The first ionization potential of the thorium (Th) atom is 6.31 eV. The element cesium (Cs) has a first ionization potential of 3.89 eV. The element radium (Ra) has a first ionization potential of 5.28 eV. Tables give the first ionization potential of europium (Eu) as 5.67 eV. Helium (He) has a first ionization potential of 24.59 eV. The element radon (Rn) has a first ionization potential of 10.75 eV. The first ionization potential of the calcium (Ca) atom is 6.11 eV. What is the first ionization potential of tellurium (Te)? It is 9.01 eV. The element chlorine (Cl) has a first ionization potential of 12.97 eV. What is the first ionization potential of ruthenium (Ru)? It is 7.36 eV.